DFT results

At the DFT-r2SCAN level, the Pd-Ga-Al compound Pd$_{6}$GaAl in P4/mmm, No. 123 shows a shear modulus of 48.3 GPa, a Young's modulus of 133 GPa, a Poisson ratio of 0.38, a density of 10.5 g/cm³, a hydrostatic bulk modulus of 179 GPa and a universal anisotropy index of 2.1.
At the DFT-r2SCAN level, lanthanum yttrium sulfide (LaY$_{3}$S$_{6}$) in P2$_{1}$/m, No. 11 shows a shear modulus of 35.3 GPa, a Young's modulus of 91.5 GPa, a Poisson ratio of 0.30, a density of 4.12 g/cm³, a hydrostatic bulk modulus of 74.4 GPa and a universal anisotropy index of 0.23.
According to DFT-r2SCAN, the Ba-Pt-In compound BaPtIn$_{6}$ in P4/mmm, No. 123 has a shear modulus of 26.6 GPa, a Young's modulus of 69.2 GPa, a Poisson ratio of 0.30, a density of 8.00 g/cm³, a hydrostatic bulk modulus of 57.6 GPa and a universal anisotropy index of 0.04.
In the lab, LiBr (Fm-3m) shows a Poisson's ratio of 0.256 (298 K, isotropic value quoted from compiled elastic data) and a density of 3.464 g/cm³ (298 K, given as specific gravity). In the lab, LiBr (NaCl structure, Fm-3m) shows a shear modulus of 15.02 GPa (polycrystal, 298 K, Voigt-Reuss-Hill average of single-crystal constants, from single-crystal elastic constants), a Young's modulus of 37.67 GPa (polycrystal, 298 K, Voigt-Reuss-Hill average of single-crystal constants, from single-crystal elastic constants) and a bulk modulus of 23.8 GPa (298 K, adiabatic). According to DFT-r2SCAN, wurtzite lithium bromide in P6$_{3}$mc, No. 186 has a shear modulus of 7.2 GPa, a Young's modulus of 19.5 GPa, a Poisson ratio of 0.35, a density of 2.88 g/cm³, a hydrostatic bulk modulus of 21.0 GPa and a universal anisotropy index of 0.03.
According to DFT-r2SCAN, Y4Al2S in C2/m has a shear modulus of 35.4 GPa, a Young's modulus of 90.2 GPa, a Poisson ratio of 0.27, a density of 4.10 g/cm³, a hydrostatic bulk modulus of 65.1 GPa and a universal anisotropy index of 2.6.
According to r2SCAN+rVV10, rubidium potassium zinc antimonide (RbKZn$_{2}$Sb$_{2}$) in P$\bar{3}$m1, No. 164 has a shear modulus of 21.6 GPa, a Young's modulus of 52.2 GPa, a Poisson ratio of 0.21, a density of 4.36 g/cm³, a hydrostatic bulk modulus of 26.1 GPa and a universal anisotropy index of 1.3.
At the DFT-r2SCAN level, the Ag-Zn compound AgZn$_{3}$ in Cmcm, No. 63 shows a shear modulus of 43.1 GPa, a Young's modulus of 113 GPa, a Poisson ratio of 0.31, a density of 8.49 g/cm³, a hydrostatic bulk modulus of 99.4 GPa and a universal anisotropy index of 0.18.
At the DFT-r2SCAN level, the Fe-Ni-Pt compound FeNi$_{4}$Pt$_{4}$ in I4/mmm, No. 139 shows a shear modulus of 103 GPa, a Young's modulus of 268 GPa, a Poisson ratio of 0.31, a density of 15.2 g/cm³, a hydrostatic bulk modulus of 234 GPa and a universal anisotropy index of 0.49.